Calculated properties

[HSE06 hybrid DFT] GaTaO4 [P21]: theoretical band gap = 4.73 eV; vs measured: GaTaO4 (P2/c): band gap = 4.61 eV (powder, diffuse reflectance)
[r2SCAN meta-GGA] SmB2C2 [P4/mbm] (remark: 4f levels left out): theoretical band gap = 0.00 eV
[PBE0] BaF2 [P4/nmm]: theoretical band gap = 9.25 eV; vs measured: BaF2 (cubic fluorite, Fm-3m): band gap = 11.0 eV
[HSE06 hybrid DFT] AgMoO2(AsO4) [P21/c]: theoretical band gap = 3.06 eV
[DFT (PBE)] ScPt [P6_3/mmc]: theoretical band gap = 0.00 eV; vs measured: ScPt (CsCl type, Pm-3m): band gap = 0 eV (a metal, no gap)
[DFT (PBEsol)] halite (sodium chloride): theoretical band gap = 5.02 eV; vs measured: band gap = 9.1 eV
[DFT (PBE)] SrTiO3 [Amm2]: theoretical band gap = 2.01 eV; vs measured: SrTiO3 (cubic perovskite, Pm-3m): band gap = 3.2 eV
[r2SCAN meta-GGA] indium, (001)-cut slab, about 7 Å thick, with Al for the outermost In: theoretical band gap = 0.00 eV
[r2SCAN meta-GGA] Ca2CdTeO6 [P2_1/c]: theoretical band gap = 2.79 eV; vs measured: band gap = 3.9 eV (powder, diffuse reflectance)
[DD-r2SCANH with spin-orbit coupling] AgScS2 [P-3m1]: theoretical band gap = 1.87 eV
[r2SCAN meta-GGA] sulfur trioxide [Cc]: theoretical band gap = 5.85 eV
[DFT (PBEsol)] RbNaBr2 [P4/mmm]: theoretical band gap = 3.66 eV